r2SCAN+rVV10 predicts that V3Te2Se in Cmcm, No. 63 has a volume of 21.2 Å³ per atom. DFT (PBEsol) gives RuWMoO8 in Cm, No. 8 a volume of 13.2 Å³ per atom. r2SCAN meta-GGA predicts that Zr2MnZn in P4/mmm, No. 123 has a volume of 18.6 Å³ per atom. r2SCAN+rVV10 gives chalcopyrite cadmium germanium arsenide in I-42d, No. 122 a volume of 24.9 Å³ per atom. TPSS gives Ga6P5Sb in P3m1, No. 156 a volume of 21.9 Å³ per atom. WC gives Rb2HgSe in Fm-3m, No. 225 a volume of 33.8 Å³ per atom. r2SCAN meta-GGA gives TlPu(CO3)2 in C2/c a volume of 14.4 Å³ per atom. rVV10 predicts that La4Sb2S3 in P-3m1, No. 164 has a volume of 32.4 Å³ per atom. r2SCAN meta-GGA predicts that terbium oxysulfide in P-3m1, No. 164 has a volume of 16.7 Å³ per atom. r2SCAN meta-GGA gives Ti2PdGe2 in P4/mbm a volume of 15.7 Å³ per atom. r2SCAN meta-GGA gives Ni6Zn2C in P4/mmm, No. 123 a volume of 10.6 Å³ per atom. PBE0 gives BaSm2CuO5 in Pnma, No. 62 a volume of 14.4 Å³ per atom. In experiments on it, the volume is 14.42 Å³/atom (diffraction). r2SCAN+rVV10 gives PbGdAgSe3 in P21/m, No. 11 a volume of 25.8 Å³ per atom. r2SCAN meta-GGA gives La2IrAuC in P4/mmm, No. 123 a volume of 22.3 Å³ per atom. r2SCAN+rVV10 gives AuSiTe in Pnma a volume of 25.9 Å³ per atom. BEEF-vdW gives CsKAgSb in P21/m a volume of 40.7 Å³ per atom. MACE-MPA-0 (machine-learned potential) gives Ti6Al3C2N in Cm (-1.2% biaxial strain in the (010) plane) a volume of 13.4 Å³ per atom. HSE06 hybrid DFT gives WTaMoCo5 in Cm a volume of 12.1 Å³ per atom. r2SCAN+rVV10 predicts that Sb2F7 in P21/m, No. 11 has a volume of 14.8 Å³ per atom. HSE06 hybrid DFT predicts that ordered Cs2Zn0.5Cd0.5SbH in Pm, No. 6 (uniaxially strained by -0.5% along [001]) has a volume of 38.0 Å³ per atom. r2SCAN meta-GGA gives KCdSn in Imm2, No. 44 a volume of 30.9 Å³ per atom. r2SCAN meta-GGA gives Ag6Zn3F14 in P3, No. 143 a volume of 13.3 Å³ per atom. PET-OMat-S (machine-learned potential) gives rammelsbergite (nickel diarsenide) ((001) plane strained biaxially by +1.5%) a volume of 16.7 Å³ per atom. Measurements on unstrained NiAs2 (Pnnm) find a volume of 16.29 Å³/atom (diffraction). DFT (PBEsol) predicts that HfZrCN in P4/mmm, No. 123 has a volume of 12.0 Å³ per atom. r2SCAN meta-GGA gives Ti3TaAl2N2 in P3m1, No. 156 a volume of 13.2 Å³ per atom. r2SCAN meta-GGA predicts that Tb2Os2Al in Immm, No. 71 has a volume of 20.6 Å³ per atom. r2SCAN meta-GGA gives HfZrTiNi3PdAs4 in Pm a volume of 15.9 Å³ per atom. PBEsol+U predicts that ZnZr3O in Pm-3m, No. 221 has a volume of 16.8 Å³ per atom. DFT (PBEsol) predicts that chalcopyrite CuGaSe2 in I-42d (+1% biaxial strain in the (100) plane) has a volume of 21.6 Å³ per atom. Experimentally, unstrained CuGaSe2 (I-42d) has a volume of 21.76 Å³/atom (293 K, diffraction). PBEsol+U gives hexagonal delafossite YCuO2 a volume of 15.0 Å³ per atom. PET-MAD-S 1.6 (machine-learned potential) predicts that Sc2AuSi3 in P-6m2, No. 187 (remark: doubtful: it relaxed to a cell whose proportions differ from the given one's by over 8%) has a volume of 17.6 Å³ per atom. r2SCAN meta-GGA predicts that Mg11Rh4In9 in Cmmm, No. 65 has a volume of 19.9 Å³ per atom.